Calculated properties

According to PET-MAD-S 1.6 (machine-learned potential), La4GeP (space group P4/mmm, tetragonal) (remark: without LO-TO splitting) has an ω_max(Γ) of 247 cm⁻¹.

At the r2SCAN+rVV10 level, GeSb2Te4 (space group R3m, rhombohedral) (uniaxial [11-20] strain of +3%, laterally clamped) (remark: without LO-TO splitting) shows an ω_max(Γ) of 180 cm⁻¹. Measurements on GeSb2Te4 (alloy, R-3m) find a highest zone-centre phonon of 172.5 cm⁻¹ (film, Raman scattering at 633 nm).

At the PET-OMat-S (machine-learned potential) level, TiMnPtIn (space group F-43m, cubic) (remark: without LO-TO splitting) shows an ω_max(Γ) of 209 cm⁻¹.

At the r²SCAN level, PbHgSSe (space group P3m1, trigonal) (remark: without LO-TO splitting) shows an ω_max(Γ) of 193 cm⁻¹.

According to SevenNet-0 (machine-learned potential), K2AuCuSe2 (space group C2/m, monoclinic) (remark: without LO-TO splitting) has an ω_max(Γ) of 262 cm⁻¹.

At the r²SCAN level, Zr6InGa2N3 (space group C2/m, monoclinic) (remark: without LO-TO splitting) shows an ω_max(Γ) of 515 cm⁻¹.

At the SevenNet-l3i5+D3(BJ) (machine-learned potential) level, dehydroxylated pyrophyllite (Al2Si4O11) (-1.5% strain applied along the [010] axis) (remark: without LO-TO splitting) shows an ω_max(Γ) of 1111 cm⁻¹.

According to r2SCAN+U, MgMnGe2O6 (space group C2/c) (remark: without LO-TO splitting) has an ω_max(Γ) of 837 cm⁻¹.

According to r2SCAN+U, GdMnGe2O7 (space group Cmme, orthorhombic) (remark: without LO-TO splitting) has an ω_max(Γ) of 814 cm⁻¹.

According to PET-OMat-S (machine-learned potential), NbVCu8 (space group Cmmm, orthorhombic) (remark: without LO-TO splitting) has an ω_max(Γ) of 284 cm⁻¹.

According to PET-OMAD-S (machine-learned potential), MgAgCl3 (space group P21/m, monoclinic) (remark: without LO-TO splitting) has an ω_max(Γ) of 340 cm⁻¹.

According to WC, NbPt (space group Pm-3m, cubic) (remark: without LO-TO splitting) has an ω_max(Γ) of 29 cm⁻¹.